| formula | value [kJ/mol], experimental |
|---|---|
| AlNi3 (Pm-3m, polycrystal, 1587 K): Partial molar enthalpy of mixing of Al in γ'-(Ni,Pt)3Al with 25.1 at.% Pt replacing Ni (23.8 at.% Al) at 1587 K, per mole of Al, relative to pure liquid Al; negative is exothermic | -200.2 |
| Ti (P63/mmc): Activation energy for diffusion of dilute Co (60Co tracer) parallel to the c axis in single-crystal hcp Ti, from an Arrhenius fit over 871-1135 K, per mole of Co (positive barrier; an interstitial-type mechanism is suggested; not a mixing enthalpy) | 114.1 |
| SiO2 (P3121, powder, moganite, monoclinic I2/a, 298 K): enthalpy of moganite relative to quartz at 298 K, moganite higher | 3.4 |
| SiO2 (P3221, powder): Enthalpy of cristobalite (P41212) minus that of quartz (P3221), per mole of SiO2, uncertainty 1.0 kJ/mol; positive means cristobalite is less stable | 2.7 |